CdFe4O12V2 in Cmce, orthorhombic was studied in r²SCAN+U, where its V/N equals 12.2 Å³ per atom.

Within r²SCAN, NbAuGa2 in P4/mmm is found to have a V/N of 16.2 Å³ per atom.

AlGaIn2Se4 in C2, monoclinic was studied in DFT-LDA, where its V/N equals 26.0 Å³ per atom.

AlTiZr2 in Fm-3m, cubic was studied in r²SCAN, where its V/N equals 20.1 Å³ per atom.

Experimentally, Si (Ia-3) has a volume of 18.26 Å³/atom (diffraction). Within MACE-MPA-0 (machine-learned potential), silicon in Ia-3, cubic is found to have a V/N of 18.4 Å³ per atom.

HfIn2Pd4Zr in P-6m2, hexagonal was studied in r²SCAN, where its V/N equals 18.4 Å³ per atom.

GaNiSn in F-43m, cubic was studied in r²SCAN, where its V/N equals 17.2 Å³ per atom.

When C9H15NO7S (P1) is measured, the volume is 8.82 Å³/atom (150 K, diffraction). C9H15NO7S in P1 was studied in r²SCAN+rVV10, where its V/N equals 8.4 Å³ per atom.

Cd2Mg3Te6Zn in P-4m2, tetragonal (+0.5% uniaxial strain along [001]) was studied in HSE, where its V/N equals 33.4 Å³ per atom.

Measurements on CoGa (Pm-3m) at ambient pressure find a volume of 11.92 Å³/atom (diffraction). B2 CoGa (at 6 GPa) was studied in r²SCAN, where its V/N equals 11.2 Å³ per atom.

CoNiY2 in Amm2, orthorhombic was studied in r²SCAN, where its V/N equals 20.7 Å³ per atom.

Within r²SCANh, Cs2CdZnAu2Te4 in C222 is found to have a V/N of 36.5 Å³ per atom.

Fe3Mn in P63/mmc, hexagonal was studied in MEAM (force field), where its V/N equals 11.9 Å³ per atom.

magnesium metaborate in P-42m, tetragonal was studied in r²SCAN, where its V/N equals 8.3 Å³ per atom.

CaK3Te7Y3 in R3m, rhombohedral was studied in r²SCAN+rVV10, where its V/N equals 34.8 Å³ per atom.

Within HSE12, Al6PtRh5 in Cmmm, orthorhombic is found to have a V/N of 13.3 Å³ per atom.

Within r²SCAN, Ag3Zr2 in P4/nmm, tetragonal is found to have a V/N of 19.3 Å³ per atom.

Al2HfMn2N4O in R-3m, rhombohedral was studied in r²SCAN, where its V/N equals 11.2 Å³ per atom.

Measurements on LaTe2 (P4/nmm) find a volume of 31.74 Å³/atom (diffraction). Within r²SCAN+rVV10, lanthanum ditelluride in P4/nmm, tetragonal is found to have a V/N of 31.8 Å³ per atom.

AuGaInTi in Pmmm, orthorhombic was studied in HISS, where its V/N equals 17.4 Å³ per atom.

Cs2Se in Fdd2 was studied in GGA-PBEsol, where its V/N equals 46.0 Å³ per atom.

Within PET-MAD-S 1.6 (machine-learned potential), AlCaZn in C2/m, monoclinic is found to have a V/N of 21.4 Å³ per atom.

AlInIr2Mg2Ti2 in P-4m2, tetragonal (-1% biaxial strain in the (001) plane) was studied in GGA-PBEsol, where its V/N equals 15.5 Å³ per atom.

Within r²SCAN, Cu2P2Ti in P63/mmc, hexagonal is found to have a V/N of 14.3 Å³ per atom.

Fe13Si3 in Pm-3m was studied in r²SCAN, where its V/N equals 11.3 Å³ per atom.

In the lab, HfO2 (Pbca) shows a volume of 11.04 Å³/atom (diffraction). Within r²SCAN+SOC, HfO2 in Pbca is found to have a V/N of 13.0 Å³ per atom.

Ca2O8V3 in C2/m, monoclinic (+0.75% biaxial strain in the (001) plane) was studied in HSE, where its V/N equals 12.1 Å³ per atom.

In experiments on Bi2WO6 (C2/m), the volume is 14.40 Å³/atom (diffraction). Within r²SCAN, bismuth tungstate in C2/m, monoclinic is found to have a V/N of 13.8 Å³ per atom.

Within r²SCAN, C3NbTi5 in C2/m, monoclinic is found to have a V/N of 13.3 Å³ per atom.

Within DFT-LDA, β-indium monoselenide (at 0.5 GPa) is found to have a V/N of 28.3 Å³ per atom.

Within r²SCAN, C6V23 in Fm-3m, cubic is found to have a V/N of 11.3 Å³ per atom.

CoPd5 in Cmmm, orthorhombic was studied in r²SCAN, where its V/N equals 14.5 Å³ per atom.